[r2SCAN meta-GGA] Na7O2Cl3 (I4/mmm): atomic volume = 20 Å^3/atom
[DFT-LDA] M'-YTaO4 (P2/c): atomic volume = 12 Å^3/atom [experiment: volume 12.22 Å³/atom (diffraction)]
[DFT (PBEsol)] CuAu-ordered GaP0.5As0.5 (P-4m2): atomic volume = 21 Å^3/atom
[PET-OMat-S (machine-learned potential)] Pb2SnS2Se (I4/mmm), (001) biaxial strain, ε = -0.75%: atomic volume = 27 Å^3/atom
[PET-MAD-S 1.6 (machine-learned potential)] indium monophosphide, +1.5% uniaxial deformation along [001]: atomic volume = 26 Å^3/atom [experiment: unstrained InP (F-43m): volume 25.41 Å³/atom (diffraction)]
[r2SCAN meta-GGA] Mn2PdAu intermetallic (I4/mmm): atomic volume = 16 Å^3/atom
[r²SCAN+U] FeGe3O8 (Cmmm): atomic volume = 10 Å^3/atom
[MACE-MPA-0 (machine-learned potential)] ordered Sn0.5Si0.5O2 (P-3m1): atomic volume = 22 Å^3/atom
[r2SCAN meta-GGA] Zr2Ag intermetallic (I4/mmm): atomic volume = 21 Å^3/atom [experiment: volume 21.08 Å³/atom (diffraction)]
[r²SCAN+rVV10] Pt7Cu2AgAlO2 (R3m): atomic volume = 13 Å^3/atom
[DFT-LDA] ordered Cd0.5Zn0.5S (R3m): atomic volume = 21 Å^3/atom
[MS2] B2 IrAl (Pm-3m): atomic volume = 13 Å^3/atom
[SevenNet-l3i5 (machine-learned potential)] hexagonal niobium diboride, at a pressure of 6 GPa: atomic volume = 9 Å^3/atom
[DFT (PBE)] Ce2RhIn8 intermetallic (P4/mmm): atomic volume = 25 Å^3/atom [experiment: volume 24.25 Å³/atom (298 K, diffraction)]
[r2SCAN meta-GGA] Co7Se8 (P-3m1): atomic volume = 16 Å^3/atom
[r2SCAN meta-GGA] lanthanum actinium nickel phosphide (LaAcNi4P4) (Cmmm): atomic volume = 17 Å^3/atom
[r2SCAN meta-GGA] rubidium sodium yttrium oxide (Rb4NaYO4) (I222): atomic volume = 22 Å^3/atom
[r²SCAN+rVV10] TiSiSe3 (P-1): atomic volume = 23 Å^3/atom
[DFT (PBE)] antiperovskite Mn3CuN (Pm-3m): atomic volume = 11 Å^3/atom
[r2SCAN meta-GGA] Sc2MnGa8 (P4/mmm): atomic volume = 17 Å^3/atom
[r²SCAN+rVV10] KZn4P3 (R-3m): atomic volume = 20 Å^3/atom [experiment: volume 20.19 Å³/atom (200 K, diffraction)]
[r2SCAN meta-GGA] Ni9Sn intermetallic (Cmmm): atomic volume = 11 Å^3/atom
[PET-OMAD-S (machine-learned potential)] Ca3NSb (Pm-3m): atomic volume = 22 Å^3/atom [experiment: volume 22.87 Å³/atom (diffraction)]
[revPBE+D3(BJ)] β-cristobalite silicon(IV) oxide (I-42d): atomic volume = 14 Å^3/atom [experiment: SiO2 (P3121): volume 12.58 Å³/atom (diffraction)]